Task: estimate the PBEsol result for hexagonal close-packed titanium.
Answer: phonon resistivity ρph perpendicular to c at T = 300 K 50.32 micro-ohm cm, c-axis ρe-ph at 300 K 48.82 micro-ohm cm, λ 0.602 and electronic mean free path ℓ at 300 K 2.616 nm
In the lab, Ti (P63/mmc) shows a resistivity of 45.35 μΩ cm (α, hexagonal close-packed, single crystal, in the basal plane, 298 K), a resistivity of 48 μΩ cm (single crystal, along c, 273 K) and an electron–phonon coupling constant of 0.38 (empirical, from tunnelling, Tc and specific heat).

Task: estimate the PBEsol result for RhIrAl2 [P4/mmm] (at the lattice parameters of RhNiAl2).
Answer: phonon resistivity ρph perpendicular to c at T = 300 K 4.735 micro-ohm cm, c-axis ρe-ph at 300 K 5.011 micro-ohm cm, λ 0.158 and electronic mean free path ℓ at 300 K 66.42 nm

Task: estimate the r²SCAN result for hexagonal tungsten carbide [P-6m2].
Answer: phonon resistivity ρph perpendicular to c at T = 300 K 12.96 micro-ohm cm, c-axis ρe-ph at 300 K 12.60 micro-ohm cm, λ 0.159 and electronic mean free path ℓ at 300 K 25.14 nm
Measurements on WC (P-6m2) find a resistivity of 19.2 μΩ cm (WC type) and a resistivity of 20 μΩ cm (hexagonal, 293 K).

Q: What does PBEsol give for Na2F [P-3m1]?
A: The phonon resistivity ρph perpendicular to c at T = 300 K is 4.856 micro-ohm cm and the electronic mean free path ℓ at 300 K is 39.14 nm.

Task: estimate the PBEsol result for HfZr2CN2 [P-3m1] (at the lattice parameters of HfNb2CN2).
Answer: phonon resistivity ρph perpendicular to c at T = 300 K 9.352 micro-ohm cm, c-axis ρe-ph at 300 K 10.27 micro-ohm cm, λ 0.520 and electronic mean free path ℓ at 300 K 9.382 nm

Task: estimate the PBEsol result for hexagonal close-packed magnesium (ε_biax = +1.5% in the (0001) plane).
Answer: phonon resistivity ρph perpendicular to c at T = 300 K 4.226 micro-ohm cm, c-axis ρe-ph at 300 K 3.844 micro-ohm cm, λ 0.258 and electronic mean free path ℓ at 300 K 24.61 nm
As measured, unstrained Mg (P63/mmc) has a resistivity of 4.55 μΩ cm (in the basal plane, 293 K, critical evaluation of published data) and a resistivity of 3.94 μΩ cm (single crystal, along c, 300 K). As measured, unstrained Mg (hcp, P63/mmc) has an electron–phonon coupling constant of 0.29 (tunnelling, proximity tunnel effect).

Q: What does r²SCAN give for hcp lithium metal (+3% [0001] uniaxial strain, lateral dimensions fixed)?
A: The phonon resistivity ρph perpendicular to c at T = 300 K is 8.390 micro-ohm cm, the c-axis ρe-ph at 300 K is 9.322 micro-ohm cm, the λ is 0.340 and the electronic mean free path ℓ at 300 K is 12.27 nm.
Measurements on unstrained Li (Im-3m) find a resistivity of 8.55 μΩ cm (DC) and a resistivity of 8.5 μΩ cm (273 K, ideal part, residual resistivity excluded). Measurements on unstrained Li (phase not stated) find an electron–phonon coupling constant of 0.4 (recommended thermodynamic lambda).

Q: What does PBEsol give for TaHfC2 [P-3m1] (at the lattice parameters of TaNbC2)?
A: The phonon resistivity ρph perpendicular to c at T = 300 K is 28.22 micro-ohm cm, the c-axis ρe-ph at 300 K is 24.41 micro-ohm cm, the λ is 0.657 and the electronic mean free path ℓ at 300 K is 5.101 nm.

Task: estimate the PBEsol result for TiWC [P3m1] (remark: doubtful).
Answer: phonon resistivity ρph perpendicular to c at T = 300 K 75.60 micro-ohm cm, c-axis ρe-ph at 300 K 53.95 micro-ohm cm, λ 0.189 and electronic mean free path ℓ at 300 K 6.647 nm

Q: What does PBEsol give for MoP [P-6m2] (+0.8% uniaxial strain along [0001])?
A: The phonon resistivity ρph perpendicular to c at T = 300 K is 11.67 micro-ohm cm, the c-axis ρe-ph at 300 K is 8.460 micro-ohm cm, the λ is 0.271 and the electronic mean free path ℓ at 300 K is 11.10 nm.

Q: What does r²SCAN give for yttrium diboride [P6/mmm] (at the lattice parameters of ScB2)?
A: The phonon resistivity ρph perpendicular to c at T = 300 K is 14.91 micro-ohm cm, the c-axis ρe-ph at 300 K is 19.89 micro-ohm cm, the λ is 0.618 and the electronic mean free path ℓ at 300 K is 7.704 nm.
As measured, unstrained YB2 (AlB2 type, P6/mmm) has a resistivity of 39 μΩ cm (single crystal, in the basal plane). As measured, unstrained YB2 (phase not stated) has a resistivity of 39 μΩ cm (298 K, probably sintered sample).

Task: estimate the PBEsol result for L12 TiPd3 (uniaxial [001] strain of +0.8%).
Answer: phonon resistivity ρph perpendicular to c at T = 300 K 12.15 micro-ohm cm, c-axis ρe-ph at 300 K 11.48 micro-ohm cm, λ 0.068 and electronic mean free path ℓ at 300 K 43.15 nm